{"formula": "Fe10ZrB3", "sg": "Fm-3m", "xc": "r2SCAN + spin-orbit coupling", "spin-only magnetisation [T]": 1.73}
{"formula": "RuFe2Si", "sg": "F-43m", "xc": "r2SCAN + spin-orbit coupling", "spin-only magnetisation [T]": 1.29, "experiment": "RuFe2Si (Fm-3m): saturation moment per atom = 1.218 μB (saturation magnetization at 5 K)"}
{"formula": "LaSc2Ni9", "sg": "R-3m", "xc": "r2SCAN + spin-orbit coupling", "spin-only magnetisation [T]": 0.11}
{"formula": "Rh14NiMg", "sg": "P4/mmm", "xc": "r2SCAN + spin-orbit coupling", "spin-only magnetisation [T]": 0.15}